DFT results

- TmCo4B (#191): DFT-r2SCAN reflectivity at 450 nm 53 %, reflectivity at 550 nm 58 %, reflectivity at 633 nm 62 %, reflectivity at 650 nm 62 %
- RhPSe (#198), phosphorus monovacancy (V_P): r2SCAN with HSE06 band edges (remark: further charges may be stable) zero-phonon line for electron capture in charge state +1 1.00 eV, relaxation energy E_rel (electron capture, initial charge +1) 0.06 eV, PL band maximum ħω_max for radiative capture of a CBM electron in charge state +1 0.95 eV, emission bandwidth at room temperature for electron capture by a center of charge +1 0.13 eV
- BeSeO3·H2O (P212121), interstitial Li: DFT-HSE06 (remark: further charges may be stable) (0/+) level relative to the valence band maximum 3.88 eV, (0/+) level's depth below the conduction band minimum 2.70 eV
- YbBi2O4I (#123): DFT-r2SCAN net magnetization 0.00 μB/atom; vs experiment: saturation moment per atom 0.225 μB (tetragonal P4/mmm, powder, in a saturating field, 0.4 K, isothermal magnetization up to 70 kOe)
- Nb10Ge7 (#162): DFT-r2SCAN plasma frequency 2.7 eV, root mean square electron velocity on the Fermi surface 0.30 ×10⁶ m/s, logarithmic moment ωln of the Eliashberg function 17 meV, root-mean-square phonon energy ħω_2 weighted by electron–phonon coupling 20 meV, product λ⟨ω²⟩ of electron-phonon coupling strength and mean-square phonon energy 210 meV², phonon energy at which the cumulative electron-phonon coupling λ(ω) reaches half its total 17 meV
- HfTa5Ru6 (#65): DFT-r2SCAN wavelength of the dip in reflectivity 620 nm, R_min at the reflectivity dip 49 %
- ordered Y2AsTe0.5Se0.5(0 0 1) slab (#10), terminated by a half-occupied layer of TeSe, with 2 Y beneath: r2SCAN+rVV10 outward relaxation of surface Se atoms relative to the slab center -0.23 Å, outward relaxation of surface Te atoms relative to the slab center 0.11 Å
- Sn4Te3Se (Cmmm): r2SCAN + SOC (remark: The undoped crystal's own electrons and holes change the coefficient by 10 μV/K or more up to 10¹⁹ per cm³ at 300 K, up to 10¹⁹ at 600 K and up to 10²⁰ at 900 K, and the second set's often at heavier doping and lower temperature too. Those values, of which some even have their sign reversed, hang on the overlap, and on giving electrons and holes the same relaxation time. r2SCAN can close a real gap. HSE06 gives these bands no gap) intrinsic Seebeck coefficient along the c axis at room temperature -11 uV/K, intrinsic Seebeck coefficient along the c axis at 600 K 34 uV/K, intrinsic Seebeck coefficient along the c axis at 900 K 68 uV/K
- K2Au2SnS4 (#2): r2SCAN+rVV10 C11 38.4 GPa, C12 15.1 GPa, C13 10.8 GPa, C22 35.2 GPa, C23 19.1 GPa, C33 43.9 GPa
- BaSn2O2(OH)2 (#11): r2SCAN+rVV10 and r2SCAN centre of the most intense infrared absorption band 3335 cm⁻¹, IIR of the strongest band 2257 km/mol, ΣI_IR 6853 km/mol, highest polar LO phonon frequency 3667 cm⁻¹
- cubic Nb3Sn(111) on tetragonal Bi2O2Se(101): r2SCAN+rVV10 (remark: this method failed a lab check: work of separation) interface separation energy 2.86 J/m^2
- Sr2ZnN2 (#12): optB88-vdW volume 19.2 Å3/atom; vs experiment: Sr2ZnN2 (I4/mmm): volume 19.24 Å³/atom (diffraction)
- Ti2MoZn (#225): DFT-r2SCAN L* 79, a* (CIELAB colour) 4, yellowness (b*) -1, chroma (C*ab) 5
- La4CoAg3 (#123): DFT-r2SCAN (remark: metallic, and in good metals electrons carry most of the heat) Pugh ratio (K/G) 2.83, longitudinal wave velocity 3.28 km/s, sound velocity vT (shear mode) 1.61 km/s, average speed of sound 1.81 km/s, Debye characteristic temperature 180 K, glass limit of κ_lat 0.41 W m-1 K-1
- TaMnRuGa (#216), neutral ruthenium on the tantalum site (Ru_Ta), 32-atom cell: DFT-PBEsol density of states within about 0.4 eV of the Fermi energy 0.877 states/eV per atom, spin polarization P close to the Fermi level -46.86 %, net μ_spin per cell 8.286 Bohr magnetons, maximum local spin moment 1.344 Bohr magnetons
- gamma-SeO2 (Pmc21): r2SCAN+rVV10 and r2SCAN centre of the most intense infrared absorption band 509 cm⁻¹, IIR of the strongest band 362 km/mol, ΣI_IR 2162 km/mol, highest polar LO phonon frequency 958 cm⁻¹